Calculations on HfSi2 in P6222 with DFT-LDA yield a volume of 15.4 Å³ per atom. Experiment gives HfSi2 (Cmcm) a volume of 16.23 Å³/atom (diffraction). Calculations on BaPd6In6 in Immm, orthorhombic with r²SCAN yield a volume of 19.9 Å³ per atom. With GGA-PBEsol, we obtain for MgZn3Zr4Rh4 in I4mm a volume of 16.3 Å³ per atom. Calculations on ZrNb2O5 in I-4m2, tetragonal with r²SCAN yield a volume of 13.1 Å³ per atom.